Simulation summary

Within r2SCAN+rVV10, Zn$_{13}$Al$_{3}$ (P$\bar{6}$m2) is found to have a formation enthalpy of 0.1 eV/atom. A randomly mixed alloy of Ca$_{0.5}$Sr$_{0.5}$Ni$_{4}$O$_{8}$ (R$\bar{3}$m) was studied in r2SCAN+U, where its formation enthalpy equals -1.3 eV/atom. Within LAK, MnAg5 (Cmmm) (remark: doubtful: it includes the strain energy of another functional's geometry) is found to have a formation enthalpy of 0.1 eV/atom. Within r²SCAN, Er(SeO$_{3}$)F (P2$_{1}$/c) is found to have a formation enthalpy of -2.6 eV/atom. Within r2SCAN+rVV10, La$_{2}$MgBi$_{4}$ (P$\bar{4}$m2) is found to have a formation enthalpy of -0.8 eV/atom. Pt$_{4}$Cd$_{3}$In (I4/mmm) was studied in r2SCAN+rVV10, where its formation enthalpy equals -0.5 eV/atom. Within r2SCANh, La$_{7}$Cu$_{8}$RhO$_{16}$ (P$\bar{1}$) is found to have a formation enthalpy of -2.3 eV/atom. Ta2SiC (P63/mmc) was studied in r²SCAN, where its formation enthalpy equals -0.6 eV/atom. Within r²SCAN, MgSnO$_{3}$ (magnesium metastannate) (R3c) is found to have a formation enthalpy of -2.3 eV/atom. Within r2SCAN+U, scheelite-type barium molybdate is found to have a formation enthalpy of -2.7 eV/atom. As measured, it has a formation enthalpy of -370 kcal/mol (298 K). Within r²SCAN, Mg$_{3}$CrRh$_{4}$ (P4/mmm) is found to have a formation enthalpy of -0.4 eV/atom. CrNi$_{6}$Zn$_{3}$ (P2$_{1}$/m) was studied in r²SCAN, where its formation enthalpy equals -0.1 eV/atom. ordered scheelite-type bismuth iron molybdate was studied in HSE06, corrected for spin-orbit coupling, where its formation enthalpy equals -1.5 eV/atom. FeCuC (P3m1) was studied in r²SCAN, where its formation enthalpy equals 0.6 eV/atom. NiSnBiSb (Pm) was studied in MACE-MPA-0 (machine-learned potential), where its formation enthalpy equals 0.1 eV/atom. Within r²SCAN, Y6As2Sb3Bi (C2/m) is found to have a formation enthalpy of -1.5 eV/atom. Within r²SCAN, Sc$_{27}$GeN$_{24}$ (P4mm) is found to have a formation enthalpy of -2.0 eV/atom. Within r²SCAN, Sn3Si2C3 (Fmm2) is found to have a formation enthalpy of 0.6 eV/atom. Na2SrPuS4 (P2/m) was studied in r²SCAN, where its formation enthalpy equals -1.9 eV/atom. Within AM05, Y$_{4}$TiAl$_{5}$ (P4/mmm) (remark: doubtful: it includes the strain energy of another functional's geometry) is found to have a formation enthalpy of -0.4 eV/atom. Within r2SCAN+rVV10, La4Sb2PSe (P2/m) is found to have a formation enthalpy of -1.8 eV/atom. C₁₂H₉AgN₄O₃ (P1̄, no. 2) was studied in r2SCAN+rVV10, where its formation enthalpy equals -0.1 eV/atom. Within r²SCAN, VNiAs (Pnma) is found to have a formation enthalpy of -0.5 eV/atom. Within r2SCAN+rVV10, Hf$_{8}$Ni$_{4}$As$_{3}$P (Cm) (remark: doubtful: it includes the strain energy of another functional's geometry) is found to have a formation enthalpy of -0.9 eV/atom. Within PBEsol, DyCu₃B₂ (dysprosium copper boride) (P6/mmm) is found to have a formation enthalpy of 0.0 eV/atom. BaMgS$_{2}$ (Pmmn) was studied in LDA, where its formation enthalpy equals -2.1 eV/atom. RbAg$_{2}$Br$_{4}$ (P4$_{2}$/mmc) was studied in r2SCAN+rVV10, where its formation enthalpy equals -0.7 eV/atom. Within r²SCAN, Ca$_{4}$SiP (I4$_{1}$/amd) is found to have a formation enthalpy of -0.8 eV/atom. Y$_{2}$TeO$_{6}$ (P2$_{1}$2$_{1}$2$_{1}$) was studied in r²SCAN, where its formation enthalpy equals -2.8 eV/atom. Within r2SCAN+U+rVV10, NiSeO$_{3}$ (nickel selenite) (Pnma) is found to have a formation enthalpy of -1.1 eV/atom. In the lab, NiSeO3 (phase not stated) shows a formation enthalpy of -135.6 kcal/mol (298 K). SbTeI (antimony telluroiodide) (C2/m) was studied in r2SCAN0, where its formation enthalpy equals -0.3 eV/atom. Measurements on SbTeI (C2/m) find a formation enthalpy of -55.9 kJ/mol, or -0.193 eV per atom (at 298 K, by electromotive force measurements). Within r²SCAN, Ce$_{3}$AsS$_{5}$Cl$_{2}$ (Cc) is found to have a formation enthalpy of -2.0 eV/atom.